Computed values

compound, space group, case, theory, result, observed
LaMn2Si, "R3m, no. 160", -, DFT-r2SCAN, nearest neighbours (Mn–Mn) 2.46 Å; nearest neighbours (Mn–Si) 2.53 Å; nearest neighbours (La–Si) 3.19 Å, -
RbKAuP, "Ama2, no. 40", -, DFT-HSE06, volume 30 Å³/atom, -
Ca2InMoO6, "P21/c, no. 14", -, r²SCAN+U, mean Bader basin volume (Ca) 11.6 Å³; mean Bader basin volume (In) 11.4 Å³; mean Bader basin volume (Mo) 9.2 Å³; mean Bader basin volume (O) 13.3 Å³, -
ZrTi2SiO8, Cmmm, -, DFT-HSE06, volume 10 Å³/atom, -
LaZrCo10, "Pmmm, no. 47", -, DFT-r2SCAN, "electrons per atom (filled shells, La 5d) 2.6; band centre from the Fermi level (filled shells, La 5d) -2.77 eV; electrons per atom (filled shells, La 4f) 0.2; band centre from the Fermi level (filled shells, La 4f) -1.81 eV; electrons per atom (filled shells, Zr 4d) 3.1; band centre from the Fermi level (filled shells, Zr 4d) -2.85 eV", -
ZnFeO2, "Fdd2, no. 43", start: HSE06, DFT (HSE06), band gap of the HSE06 run from which G0W0 starts 0.96 eV, -
Nb2Fe5GeB2, "P4/mbm, no. 127", -, DFT-r2SCAN, log moment slope with log volume 4.87; hydrostatic bulk modulus 195 GPa, -
C2H5ClCuO4, "P21/c, no. 14", -, r²SCAN+rVV10, volume 10 Å³/atom, "volume = 10.40 Å³/atom (100 K, diffraction)"